{"compound": "BiGaO₂S", "space_group": "P4mm", "system": "free holes", "method": "HSE06 with spin–orbit coupling", "Seebeck coefficient at 600 K (doping 1e+18 per cm³) [μV/K]": 733, "Seebeck coefficient at 600 K (doping 1e+19 per cm³) [μV/K]": 536, "Seebeck coefficient at 600 K (doping 1e+20 per cm³) [μV/K]": 346, "Seebeck coefficient at 600 K (doping 1e+21 per cm³) [μV/K]": 188}
{"compound": "intermetallic LaY₄Al", "space_group": "P4/mmm", "method": "r²SCAN", "electrons per atom (filled shells, La 5d)": 2.5, "band centre from the Fermi level (filled shells, La 5d) [eV]": -0.99, "electrons per atom (filled shells, La 4f)": 0.1, "band centre from the Fermi level (filled shells, La 4f) [eV]": -0.63, "electrons per atom (filled shells, Y 4d)": 2.0, "band centre from the Fermi level (filled shells, Y 4d) [eV]": -1.10}
{"compound": "Mg₃TeO₆", "space_group": "R3̄", "method": "r2SCANh", "remark": "without LO-TO splitting", "highest zone-center phonon [cm-1]": 798}
{"compound": "cesium strontium yttrium arsenide CsSr₄YAs₄", "space_group": "Pmc2₁", "method": "r²SCAN", "magnetic moment [μB/atom]": 0.00}
{"compound": "La₄Si₂O₇S₃", "space_group": "I4₁/amd", "system": "at 600 K", "method": "r²SCAN", "lattice thermal conductivity within one 100 nm grain (a) [W/(m K)]": 1.1, "lattice thermal conductivity within one 100 nm grain (b) [W/(m K)]": 1.1, "lattice thermal conductivity within one 100 nm grain (c) [W/(m K)]": 0.82}
{"compound": "Mg₂Cd₃TeS₄", "space_group": "Cm", "system": "wavelength: 670, thickness: 2500, diameter: 30, bias: 5, gap: HSE06, bands: semilocal", "method": "a photodiode's simulation (drift-diffusion, with HSE06's gap and AMSET on r2SCAN's bands)", "photodiode bandwidth [GHz]": 1.33, "quantum efficiency at 670 nm [%]": 28, "bandwidth-efficiency product [GHz]": 0.38, "saturation current density [A/cm²]": 198.9}
{"compound": "hafnium selenide HfSe₃", "space_group": "P2₁/m", "method": "r2SCAN with spin–orbit coupling", "remark": "The undoped crystal's own electrons and holes change the coefficient by 10 μV/K or more up to 10¹⁹ per cm³ at 600 K and up to 10²⁰ at 900 K, and the second set's often at heavier doping and lower temperature too. Those values, of which some even have their sign reversed, hang on the gap, and on giving electrons and holes the same relaxation time. r2SCAN usually makes a gap too narrow. HSE06 gives these bands a gap of 0.79 eV", "undoped conductivity over relaxation time (best conducting, 300 K) [×10¹⁸ per Ω m s]": 0.0028, "undoped conductivity over relaxation time (best conducting, 600 K) [×10¹⁸ per Ω m s]": 0.51, "undoped conductivity over relaxation time (best conducting, 900 K) [×10¹⁸ per Ω m s]": 3.7, "undoped conductivity over relaxation time (second, 300 K) [×10¹⁸ per Ω m s]": 0.0012, "undoped conductivity over relaxation time (second, 600 K) [×10¹⁸ per Ω m s]": 0.19, "undoped conductivity over relaxation time (second, 900 K) [×10¹⁸ per Ω m s]": 1.2}
{"compound": "Gd₃NbO₇ (100)/GaSb (110)", "method": "r2SCAN+rVV10", "work of separation [J/m²]": 0.98, "shortest distance across [Å]": 1.85, "interface dipole [eV]": -2.02}
{"compound": "amorphous SiO2/largely crystalline HfO2 with an oxide layer of 50% La and 50% Tm", "method": "r²SCAN", "remark": "a learned potential made the glass", "threshold shift [V]": -0.441, "added thickness [Å]": 2.691, "energy per cation from its crystalline oxide [eV]": -0.215}
{"compound": "strontium copper fluoride SrCu₂F₆", "space_group": "C2/m", "method": "r²SCAN", "electron density of states mass [m_e]": 27, "effective density of conduction states at 300 K [per cm³]": 3.5e+21, "distance to the next conduction band of its spin [eV]": 0.00, "hole mass [m_e]": 46, "hole density of states mass [m_e]": 24, "effective density of valence states at 300 K [per cm³]": 2.9e+21}
{"compound": "strontium iron iridium oxide Sr₄FeIrO₈", "space_group": "Cmmm", "method": "r2SCAN+U", "field gradient Vzz (Fe) [×10²¹ V/m²]": -5.02, "field gradient's asymmetry (Fe)": 0.00}
{"compound": "intermetallic LaRhHg", "space_group": "Cmcm", "method": "r²SCAN", "interband ε2 (0.5 eV)": 50, "interband ε2 (0.75 eV)": 55, "interband ε2 (1 eV)": 41, "interband ε2 (1.25 eV)": 32, "interband ε2 (1.5 eV)": 21, "interband ε2 (2 eV)": 21}
{"compound": "strontium aluminum fluoride Sr₅Al₂F₁₆", "space_group": "Ccce", "method": "r²SCAN", "nearest neighbours (Al–F) [Å]": 1.79, "nearest neighbours (Sr–F) [Å]": 2.44}
{"compound": "intermetallic MoCrIr₆", "space_group": "P4/mmm", "system": "-3% uniaxial strain along [100]", "method": "MS-PBEl", "magnetic moment [μB/atom]": 0.25}
{"compound": "CuAl(SO₄)₂Cl·14H₂O", "space_group": "P1̄", "method": "r2SCAN+U+rVV10", "field gradient Vzz (Cl) [×10²¹ V/m²]": -4.52, "field gradient's asymmetry (Cl)": 0.79, "quadrupole coupling size (Cl) [MHz]": 8.93, "highest NQR line (Cl) [MHz]": 4.91}
{"compound": "quartz-type AlAsO₄", "system": "Al-on-As antisite defect (AlAs)", "method": "r2SCAN with HSE06 band edges", "remark": "further charges may be stable", "zero phonon line (electron capture at charge -1) [eV]": 1.81, "relaxation energy (electron capture at charge -1) [eV]": 1.12, "mean phonon energy (electron capture at charge -1) [meV]": 77, "lower bound on the Huang Rhys factor (electron capture at charge -1)": 14.5, "classical barrier to nonradiative capture (electron capture at charge -1) [eV]": 0.11}
{"compound": "rhenium silicide Re₅Si", "space_group": "Cmmm", "system": "on the lattice of Re5Ga", "method": "PBEsol", "density of states within about 0.2 eV of the Fermi level [states/eV per atom]": 1.028}
{"compound": "tetragonal BiCoO₃", "space_group": "P4mm", "method": "r²SCAN", "magnetic moment [μB/atom]": 0.00}
{"compound": "Mn₃(AsO₄)₂", "space_group": "P2₁/c", "method": "HSE06", "electronic permittivity": 3.19, "refractive index": 1.79, "birefringence": 0.038, "reflectance below the gap": 0.080, "electronic polarisability [Å³ per formula unit]": 17.1}
{"compound": "1T-TiTe2", "space_group": "P-3m1", "method": "vdW-DF3-opt2", "exfoliation energy [meV/Å²]": 27.7}
{"compound": "C₂₂H₁₈CdN₈O₈", "space_group": "P1̄", "method": "r2SCAN+rVV10", "hole mass (at 17° from c) [m_e]": 7.2, "hole mass (at 23° from a) [m_e]": 12}
{"compound": "barium yttrium indium telluride Ba₂YInTe₅", "space_group": "Cmc2₁", "system": "(100)-oriented surface, outermost layer a half layer of Ba₂YInTe₅, subsurface Ba₂YInTe₅", "method": "r2SCAN+rVV10", "outer atoms move out from slab middle (Ba) [Å]": -0.18, "outer atoms move out from slab middle (Y) [Å]": -0.56, "outer atoms move out from slab middle (In) [Å]": -0.31}
{"compound": "ruthenium silicide Ru₃Si", "space_group": "P4/mmm", "method": "r²SCAN", "formation energy [eV/atom]": -0.25}
{"compound": "InAl₄PAs₄", "space_group": "Imm2", "method": "r²SCAN", "shear modulus (Hill average) [GPa]": 42.15, "Young's modulus (Hill average) [GPa]": 106.5, "Poisson's ratio (Hill average)": 0.264, "Vickers hardness (empirical estimate) [GPa]": 6.364, "longitudinal speed of sound in a polycrystal [km/s]": 5.779}
{"compound": "niobium vanadium carbide NbV₅C₄", "space_group": "P4/m", "method": "SevenNet-l3i5 (machine-learned potential)", "volume [Å³/atom]": 9.9}
{"compound": "Ta2Se3", "space_group": "P21/m", "system": "-0.75% biaxial strain in the (100) plane", "method": "r²SCAN", "lattice constant a [Å]": 6.634, "lattice constant b [Å]": 3.400, "lattice constant c [Å]": 9.200, "density [g/cm³]": 9.884, "mean distance to the nearest neighbour [Å]": 2.572, "shortest distance from Se to its first shell of neighbours [Å]": 2.514, "experiment": "Ta2Se3 (P21/m): a = 6.495, b = 3.408, c = 9.206 Å (cell quoted from ICSD 42982, on the paper's own axes); unstrained Ta2Se3 (Mo2S3 type, P21/m): density = 10.04 g/cm³ (X-ray density, X-ray diffraction)"}
{"compound": "Mg7S3Te4", "space_group": "Imm2", "method": "MACE-MPA-0 (machine-learned potential)", "volume [Å³/atom]": 29.3}
{"compound": "intermetallic IrNi₅Zn₄", "space_group": "P4/mmm", "system": "(110)-oriented surface, 5.6 Å film", "method": "PET-OMat-S (machine-learned potential)", "surface energy [J/m2]": 1.79}
{"compound": "Ca3AsN", "space_group": "Pnma", "system": "holes", "method": "HSE06 with spin–orbit coupling", "Seebeck coefficient at 300 K (doping 1e+18 per cm³) [μV/K]": 417, "Seebeck coefficient at 300 K (doping 1e+19 per cm³) [μV/K]": 233, "Seebeck coefficient at 300 K (doping 1e+20 per cm³) [μV/K]": 96, "Seebeck coefficient at 300 K (doping 1e+21 per cm³) [μV/K]": 34}
{"compound": "CsRb2V3F12", "space_group": "P-1", "method": "r2SCAN+U", "nearest neighbours (V–F) [Å]": 1.87, "nearest neighbours (Rb–F) [Å]": 2.71, "nearest neighbours (Cs–F) [Å]": 2.83}
{"compound": "NiAl (110) on HfO₂ (001) (baddeleyite structure)", "method": "r2SCAN+rVV10 with HSE06 band edges", "electron barrier [eV]": 1.65}
{"compound": "MoSi2-type Ti2Pd", "space_group": "I4/mmm", "system": "at 600 K", "method": "r²SCAN", "frequency below which heat is carried (50%) [cm-1]": 62, "frequency below which heat is carried (90%) [cm-1]": 226}